First-principles data

r²SCAN predicts that Ti2Nb in P-3m1 has a largest atomic moment of 0.64 μB, a magnetisation of 0.00 T, a size of the spin polarisation at Fermi level of 0.0 % and a lead of parallel spins over the best other order of -6 meV per magnetic atom. r²SCAN gives KRh<sub>2</sub>S<sub>2</sub> in I4/mmm, tetragonal (remark: the magnetic order is undecided) a largest atomic moment of 0.54 μB, a magnetisation of 0.17 T, a size of the spin polarisation at Fermi level of 41 % and a lead of parallel spins over the best other order of 1 meV per magnetic atom. r²SCAN predicts that Mg<sub>2</sub>FeNi<sub>5</sub>B<sub>2</sub> in P4/mbm, tetragonal has a largest atomic moment of 3.05 μB, a magnetisation of 0.44 T, a size of the spin polarisation at Fermi level of 23 % and a lead of parallel spins over the best other order of 14 meV per magnetic atom. GGA-PBE gives YFe<sub>5</sub> in P6/mmm, hexagonal a largest atomic moment of 2.10 μB, a magnetisation of 1.31 T, a size of the spin polarisation at Fermi level of 17 % and a lead of parallel spins over the best other order of 63 meV per magnetic atom. GGA-PBE predicts that MnVO3 in R-3 has a largest atomic moment of 3.71 μB, a magnetisation of 0.23 T, a size of the spin polarisation at Fermi level of 100 % and a lead of parallel spins over the best other order of -39 meV per magnetic atom. r2SCAN+rVV10 gives ZrTiTe2 in P-3m1 a largest atomic moment of 1.21 μB, a magnetisation of 0.00 T, a size of the spin polarisation at Fermi level of 0.0 % and a lead of parallel spins over the best other order of -81 meV per magnetic atom. GGA-PBEsol predicts that Ir<sub>2</sub>Os<sub>3</sub>ReO<sub>12</sub> in P2/m, monoclinic (remark: the magnetic order is undecided) has a largest atomic moment of 0.46 μB, a magnetisation of 0.07 T, a size of the spin polarisation at Fermi level of 11 % and a lead of parallel spins over the best other order of 1 meV per magnetic atom. r2SCAN+U predicts that Ba2FeWO6 in I4/mmm has a largest atomic moment of 3.46 μB, a magnetisation of 0.00 T and a lead of parallel spins over the best other order of -5 meV per magnetic atom. In experiments on Ba2FeWO6 (I4/m), the ordered moment is 3.49 μB (for Fe, 10 K, neutron powder diffraction). r²SCAN predicts that B2 CoAl has a largest atomic moment of 0.52 μB and a size of the spin polarisation at Fermi level of 0.0 %. r²SCAN gives Zr2WNi9 in P-4m2 a largest atomic moment of 0.65 μB, a magnetisation of 0.23 T, a size of the spin polarisation at Fermi level of 7 % and a lead of parallel spins over the best other order of 87 meV per magnetic atom. r²SCAN gives Ce3Mn2N6 in I4/mmm a largest atomic moment of 2.44 μB, a magnetisation of 0.00 T, a size of the spin polarisation at Fermi level of 0.0 % and a lead of parallel spins over the best other order of -177 meV per magnetic atom. r2SCAN+rVV10 predicts that MnAsTe3 in R-3 has a largest atomic moment of 4.35 μB and a magnetisation of 0.00 T. r²SCAN gives Cs<sub>2</sub>Co<sub>3</sub>S<sub>4</sub> in Ibam, orthorhombic a largest atomic moment of 2.26 μB, a magnetisation of 0.00 T and a lead of parallel spins over the best other order of -152 meV per magnetic atom. GGA-PBE gives CoSeS in P2<sub>1</sub>3, cubic a largest atomic moment of 0.84 μB, a magnetisation of 0.24 T, a size of the spin polarisation at Fermi level of 37 % and a lead of parallel spins over the best other order of 22 meV per magnetic atom. GGA-PBE gives RbGd<sub>2</sub>F<sub>7</sub> in C2/c, monoclinic a largest atomic moment of 6.82 μB, a magnetisation of 0.00 T and a lead of parallel spins over the best other order of 0.0 meV per magnetic atom. GGA-PBE gives PuRuB<sub>2</sub> in Pnma, orthorhombic a largest atomic moment of 4.21 μB, a magnetisation of 1.02 T, a size of the spin polarisation at Fermi level of 85 % and a lead of parallel spins over the best other order of 48 meV per magnetic atom. r2SCAN+rVV10 predicts that NiAs-type MnBi has a largest atomic moment of 4.08 μB, a magnetisation of 0.96 T, a size of the spin polarisation at Fermi level of 14 % and a lead of parallel spins over the best other order of 100 meV per magnetic atom. In experiments on it, the ordered moment is 3.9 μB (single crystal, for Mn, 5 K, single-crystal neutron diffraction) and the saturation magnetisation is 0.78 T (298 K). r²SCAN gives ZnMn<sub>2</sub>N<sub>2</sub> in I4/mmm, tetragonal a largest atomic moment of 3.46 μB, a magnetisation of 0.00 T, a size of the spin polarisation at Fermi level of 0.0 % and a lead of parallel spins over the best other order of -70 meV per magnetic atom. r2SCAN+rVV10 gives Sr<sub>10</sub>As<sub>9</sub> in R-3m, rhombohedral (remark: the magnetic order is undecided) a largest atomic moment of 0.21 μB, a magnetisation of 0.02 T, a size of the spin polarisation at Fermi level of 56 % and a lead of parallel spins over the best other order of 0.1 meV per magnetic atom. r2SCAN+U+rVV10 predicts that CrOCl in Pmmn, orthorhombic (remark: the magnetic order is undecided) has a largest atomic moment of 2.46 μB, a magnetisation of 0.74 T and a lead of parallel spins over the best other order of 0.0 meV per magnetic atom. GGA-PBE gives BaUAu<sub>4</sub>Si<sub>4</sub> in P4/mmm, tetragonal a largest atomic moment of 2.45 μB, a magnetisation of 0.00 T, a size of the spin polarisation at Fermi level of 0.0 % and a lead of parallel spins over the best other order of -64 meV per magnetic atom. r²SCAN predicts that MnS<sub>2</sub> in Pnnm, orthorhombic has a largest atomic moment of 4.24 μB, a magnetisation of 0.00 T and a lead of parallel spins over the best other order of -127 meV per magnetic atom. As measured, MnS2 (pyrite, Pa-3) has an ordered moment of 5 μB (for Mn). r²SCAN predicts that BaCo2Se2 in I4/mmm has a largest atomic moment of 1.96 μB and a lead of parallel spins over the best other order of 10.2 meV per magnetic atom. r²SCAN gives Sr<sub>3</sub>FeO<sub>4</sub>Cl in P4/nmm, tetragonal a largest atomic moment of 3.61 μB, a magnetisation of 0.00 T and a lead of parallel spins over the best other order of -275 meV per magnetic atom. r²SCAN predicts that Ta<sub>3</sub>VN<sub>6</sub> in Cmm2, orthorhombic has a largest atomic moment of 0.84 μB, a magnetisation of 0.00 T, a size of the spin polarisation at Fermi level of 0.0 % and a lead of parallel spins over the best other order of -39 meV per magnetic atom. r2SCAN+U predicts that La2MnVO6 in P21/c (remark: the magnetic order is undecided) has a largest atomic moment of 4.10 μB, a magnetisation of 0.56 T and a lead of parallel spins over the best other order of 0.0 meV per magnetic atom. r²SCAN predicts that RaMn<sub>2</sub>N<sub>2</sub> in I4/mmm, tetragonal has a largest atomic moment of 3.36 μB, a magnetisation of 0.00 T and a lead of parallel spins over the best other order of -794 meV per magnetic atom. r²SCAN predicts that EuNiAl<sub>4</sub> in Cmcm, orthorhombic has a largest atomic moment of 6.70 μB, a magnetisation of 0.00 T, a size of the spin polarisation at Fermi level of 0.0 % and a lead of parallel spins over the best other order of -26 meV per magnetic atom. GGA-PBE gives Li<sub>2</sub>VCl<sub>4</sub> in Imma, orthorhombic a largest atomic moment of 2.40 μB, a magnetisation of 0.00 T and a lead of parallel spins over the best other order of -28 meV per magnetic atom. GGA-PBE gives NdCrB<sub>2</sub>S in P3m1, trigonal (remark: 4f moments left out) a largest atomic moment of 2.02 μB, a magnetisation of 0.00 T, a size of the spin polarisation at Fermi level of 0.0 % and a lead of parallel spins over the best other order of -68 meV per magnetic atom. r²SCAN gives Ni<sub>6</sub>SnTeSe in I4mm, tetragonal (remark: the magnetic order is undecided) a largest atomic moment of 0.24 μB, a magnetisation of 0.02 T, a size of the spin polarisation at Fermi level of 18 % and a lead of parallel spins over the best other order of 0.0 meV per magnetic atom. r2SCAN+U+rVV10 predicts that Ag2Mn3Cl8 in C2/m (remark: the magnetic order is undecided) has a largest atomic moment of 4.48 μB, a magnetisation of 0.00 T and a lead of parallel spins over the best other order of -8 meV per magnetic atom.